hcp Ru (P63/mmc): calculated and measured properties

Transverse speed of sound
- calculated, LDA: 4.143 km/s
- calculated, LAK: 3.91 km/s
- calculated, PET-OMat-S (machine-learned potential): 3.81 km/s
- calculated, MACE-MPA-0 (machine-learned potential): 4.218 km/s
- calculated, rVV10: 3.96 km/s
- calculated, EAM (force field): 3.946 km/s
- calculated, vdW-DF-cx: 4.12 km/s
- calculated, PET-OMAD-S (machine-learned potential): 3.9 km/s
- calculated, vdW-DF3-opt2: 4.07 km/s
- calculated, r²SCAN+rVV10: 4.14 km/s
- calculated, PBE: 4.023 km/s
- calculated, vdW-DF2: 3.69 km/s
- calculated, AM05: 4.17 km/s
- calculated, PBEsol: 4.148 km/s
- measured: 3.93 km/s (single crystal, 295 K)
- measured: 3740 m/s, or 3.74 km/s (hcp)

Lattice constant a
- calculated, vdW-DF3-opt2: 2.707 Å
- calculated, MS2: 2.695 Å
- calculated, PBE+D3: 2.699 Å
- calculated, LAK: 2.739 Å
- calculated, BLYP: 2.767 Å
- calculated, PBE0: 2.684 Å
- calculated, r2SCAN: 2.706 Å
- calculated, BEEF-vdW: 2.73 Å
- calculated, optB86b-vdW: 2.707 Å
- calculated, PBE: 2.721 Å
- calculated, HSE06: 2.683 Å
- calculated, rev-vdW-DF2: 2.709 Å
- calculated, LDA: 2.676 Å
- calculated, PBEsol: 2.691 Å
- measured: 2.7 Å (hcp)
- measured: 2.704 Å (powder, X-ray diffraction)
- measured: 2.706 Å (polycrystal, X-ray diffraction)
- measured: 2.704 Å (hcp)

Entropy at 300 K
- calculated, r2SCAN: 28.01 J/(K mol Ru)
- calculated, LDA: 27.21 J/(K mol Ru)
- calculated, PBEsol: 27.45 J/(K mol Ru)
- calculated, PET-OMAD-S (machine-learned potential): 26.82 J/(K mol Ru)
- measured: 28.53 J/(mol K) (standard entropy, hcp, 298 K)
- measured: 6.82 cal/(mol K) (standard entropy, 298 K, low-temperature calorimetry)
- measured: 28.9 J/(mol K) (standard entropy, hcp, 298 K)
- measured: 28.535 J/(mol K) (standard entropy, 298.15 K)

Bulk modulus
- calculated, BLYP: 271 GPa
- calculated, LAK: 292 GPa
- calculated, PBEsol: 350.3 GPa
- calculated, PET-OMat, Reuss's bound at 300 K, on a structure that the potential relaxed and DFT didn't: 284 GPa
- calculated, RPA, on the r²SCAN structure: 320 GPa
- calculated, r²SCANh: 360 GPa
- calculated, SCAN: 356 GPa
- calculated, vdW-DF3-opt2: 331 GPa
- calculated, GFN1-xTB (tight binding): 216.2 GPa
- calculated, r²SCAN+D4: 346 GPa
- calculated, LDA: 369.2 GPa
- calculated, HSE06: 368 GPa
- calculated, r2SCAN: 340 GPa
- calculated, MACE-MPA-0 (machine-learned potential): 355.2 GPa
- measured: 320.8 GPa (300 K)

Debye temperature
- calculated, r2SCAN: 568 K
- calculated, HSEsol: 613 K
- calculated, optB86b-vdW: 563 K
- calculated, r²SCANh: 590 K
- calculated, LDA: 581.5 K
- calculated, r²SCAN0: 613 K
- calculated, HSE06: 599 K
- calculated, PBE+D3: 571 K
- calculated, vdW-DF-cx: 573 K
- calculated, PBEsol: 578 K
- calculated, PBE0: 607 K
- calculated, revPBE+D3: 582 K
- calculated, MACE-MPA-0 (machine-learned potential): 580.2 K
- calculated, PBE: 554 K
- measured: 555 K (compiled low-temperature limit)
- measured: 600 K (0 K)

Shear modulus
- calculated, LDA: 220.4 GPa
- calculated, vdW-DF-cx: 213 GPa
- calculated, PBE+D3: 212 GPa
- calculated, PBEsol: 216 GPa
- calculated, r2SCAN: 209 GPa
- calculated, PBE0: 240 GPa
- calculated, PBE: 196 GPa
- calculated, r²SCAN+D3: 216 GPa
- calculated, r²SCAN+D4: 213 GPa
- calculated, PET-OMat-S (machine-learned potential): 176.9 GPa
- calculated, HSE06: 234 GPa
- calculated, r²SCAN0: 246 GPa
- calculated, optB86b-vdW: 205 GPa
- calculated, SCAN: 218 GPa
- measured: 172 GPa

Longitudinal speed of sound
- calculated, LDA: 7.205 km/s
- calculated, PBEsol: 7.116 km/s
- calculated, PBE: 6.925 km/s
- calculated, r2SCAN: 7.05 km/s
- calculated, RPBE: 6.75 km/s
- calculated, vdW-DF3-opt2: 6.98 km/s
- calculated, SCAN: 7.17 km/s
- calculated, vdW-DF2: 6.34 km/s
- calculated, MS2: 7.15 km/s
- calculated, revTPSS: 7.16 km/s
- calculated, rVV10: 6.77 km/s
- calculated, optB86b-vdW: 6.99 km/s
- calculated, revPBE+D3: 7.11 km/s
- calculated, AM05: 7.14 km/s
- measured: 6.75 km/s (single crystal)
- measured: 6530 m/s, or 6.53 km/s (hcp, 293 K)
- measured: 6534 m/s, or 6.534 km/s (hcp)

C66
- calculated, HSE06: 230 GPa
- calculated, HSE06+D3: 251 GPa
- calculated, r²SCAN0: 238 GPa
- calculated, revTPSS: 215 GPa
- calculated, LDA: 221 GPa
- calculated, vdW-DF-cx: 209 GPa
- calculated, AM05: 216 GPa
- calculated, HSEsol: 242 GPa
- calculated, PBE: 193 GPa
- calculated, MS2: 214 GPa
- calculated, PBE0: 240 GPa
- calculated, r2SCAN: 205 GPa
- calculated, PBEsol: 212 GPa
- calculated, OFR2: 206 GPa
- measured: 187.5 GPa (hcp, 300 K)
- measured: 187.4 GPa (hexagonal, single crystal, 298 K)
- measured: 191.3 GPa (hcp, single crystal, 173 K)

C11
- calculated, r²SCAN+rVV10: 630 GPa
- calculated, HSEsol: 710 GPa
- calculated, rev-vdW-DF2: 592 GPa
- calculated, rVV10: 539 GPa
- calculated, PBE: 568 GPa
- calculated, RPBE: 541 GPa
- calculated, r²SCAN0: 700 GPa
- calculated, PBEsol: 630 GPa
- calculated, vdW-DF2: 448 GPa
- calculated, HSE06: 671 GPa
- calculated, LDA: 658.1 GPa
- calculated, revPBE+D3: 633 GPa
- calculated, PBE0: 682 GPa
- calculated, r2SCAN: 610 GPa
- measured: 562.6 GPa (hcp)
- measured: 563 GPa

C33
- calculated, vdW-DF3-opt2: 673 GPa
- calculated, r2SCAN: 693 GPa
- calculated, HSE06+D3: 823 GPa
- calculated, HSEsol: 799 GPa
- calculated, LDA: 733.5 GPa
- calculated, vdW-DF-cx: 701 GPa
- calculated, PBE0: 760 GPa
- calculated, PBEsol: 708.1 GPa
- calculated, PBE: 642 GPa
- calculated, rev-vdW-DF2: 668 GPa
- calculated, optB86b-vdW: 674 GPa
- calculated, vdW-DF2: 507 GPa
- calculated, HSE06: 754 GPa
- calculated, RPBE: 611 GPa
- measured: 624 GPa
- measured: 624.2 GPa (hcp, single crystal, 298 K, adiabatic)